Computed values

r2SCAN gives hexagonal YMg<sub>2</sub>Cu<sub>9</sub> (P6<sub>3</sub>/mmc, #194) an energy above the convex hull of 0.0 meV/atom, an energy of cohesion of 3.72 eV atom⁻¹, a total DOS at the Fermi energy of 0.39 per eV per atom, a bare Sommerfeld coefficient of 10.9 mJ/(mol K²) and a density of 6.89 g/cm^3. Measurements on it find a Sommerfeld coefficient of 15 mJ/(mol K²) (roughly, below 9 K, from the specific heat, on a single crystal).
r2SCAN predicts that tetragonal CaZr<sub>2</sub>H<sub>7</sub> (I4mm, #107) has an energy above the convex hull of 0.0 meV/atom, an energy of cohesion of 3.59 eV atom⁻¹, a total DOS at the Fermi energy of 0.06 per eV per atom, a bare Sommerfeld coefficient of 1.4 mJ/(mol K²) and a density of 4.19 g/cm^3.
r2SCAN predicts that tetragonal RuPd<sub>4</sub>Pt<sub>5</sub> (P4/mmm, #123) has an energy above the convex hull of 10 meV/atom, an energy of cohesion of 5.14 eV atom⁻¹, a total DOS at the Fermi energy of 1.47 per eV per atom, a bare Sommerfeld coefficient of 34.7 mJ/(mol K²), a density of 16.71 g/cm^3 and a formation energy per atom including spin-orbit coupling of -0.038 eV atom⁻¹.
r2SCAN gives orthorhombic Ba<sub>6</sub>SrMg<sub>5</sub> (Immm, #71) an energy above the convex hull of 50 meV/atom, an energy of cohesion of 1.90 eV atom⁻¹, a total DOS at the Fermi energy of 0.95 per eV per atom, a bare Sommerfeld coefficient of 27.0 mJ/(mol K²) and a density of 3.21 g/cm^3.
r2SCAN gives monoclinic Hf<sub>4</sub>Ni<sub>2</sub>SbAs (Pm, #6) an energy above the convex hull of 31 meV/atom, an energy of cohesion of 5.71 eV atom⁻¹, a total DOS at the Fermi energy of 0.65 per eV per atom, a bare Sommerfeld coefficient of 12.32 mJ/(mol K²), a density of 11.78 g/cm^3 and a formation energy per atom including spin-orbit coupling of -0.694 eV atom⁻¹.
r2SCAN predicts that hexagonal LiNdGe (P-62m, #189) has an energy above the convex hull of 0.0 meV/atom, a total DOS at the Fermi energy of 0.03 per eV per atom, a bare Sommerfeld coefficient of 0.18 mJ/(mol K²) and a density of 5.53 g/cm^3.
r2SCAN gives rhombohedral YNiRh<sub>2</sub>Ga<sub>4</sub> (R-3m, #166) an energy above the convex hull of 82 meV/atom, an energy of cohesion of 4.53 eV atom⁻¹, a total DOS at the Fermi energy of 0.47 per eV per atom, a bare Sommerfeld coefficient of 8.88 mJ/(mol K²) and a density of 8.22 g/cm^3.
r2SCAN gives Ca₃U₂PuN₆ (C2/m, No. 12) an energy above the convex hull of 44 meV/atom, an energy of cohesion of 5.63 eV atom⁻¹, a total DOS at the Fermi energy of 0.36 per eV per atom, a bare Sommerfeld coefficient of 10.2 mJ/(mol K²), a density of 8.39 g/cm^3 and a formation energy per atom including spin-orbit coupling of -1.562 eV atom⁻¹.
r2SCAN predicts that Sr3Mg2Zn (P4/mmm) has an energy above the convex hull of 42 meV/atom, an energy of cohesion of 1.79 eV atom⁻¹, a total DOS at the Fermi energy of 0.79 per eV per atom, a bare Sommerfeld coefficient of 11.16 mJ/(mol K²) and a density of 3.05 g/cm^3.
r2SCAN predicts that monoclinic Fe<sub>5</sub>Al<sub>2</sub>SiB<sub>2</sub> (Pm, #6) has an energy above the convex hull of 85 meV/atom, an energy of cohesion of 4.96 eV atom⁻¹, a total DOS at the Fermi energy of 0.32 per eV per atom, a bare Sommerfeld coefficient of 7.5 mJ/(mol K²) and a density of 6.28 g/cm^3.
r2SCAN predicts that rhombohedral AgAu<sub>4</sub>Zn<sub>2</sub>Si (R-3m, #166) has an energy above the convex hull of 103 meV/atom, an energy of cohesion of 3.07 eV atom⁻¹, a total DOS at the Fermi energy of 0.26 per eV per atom, a bare Sommerfeld coefficient of 4.88 mJ/(mol K²), a density of 12.96 g/cm^3 and a formation energy per atom including spin-orbit coupling of -0.054 eV atom⁻¹.
r2SCAN gives tetragonal Sr<sub>2</sub>RhPt<sub>3</sub>Zn<sub>4</sub> (P-4m2, #115) an energy above the convex hull of 22 meV/atom, an energy of cohesion of 3.88 eV atom⁻¹, a total DOS at the Fermi energy of 0.29 per eV per atom, a bare Sommerfeld coefficient of 6.9 mJ/(mol K²), a density of 9.69 g/cm^3 and a formation energy per atom including spin-orbit coupling of -0.660 eV atom⁻¹.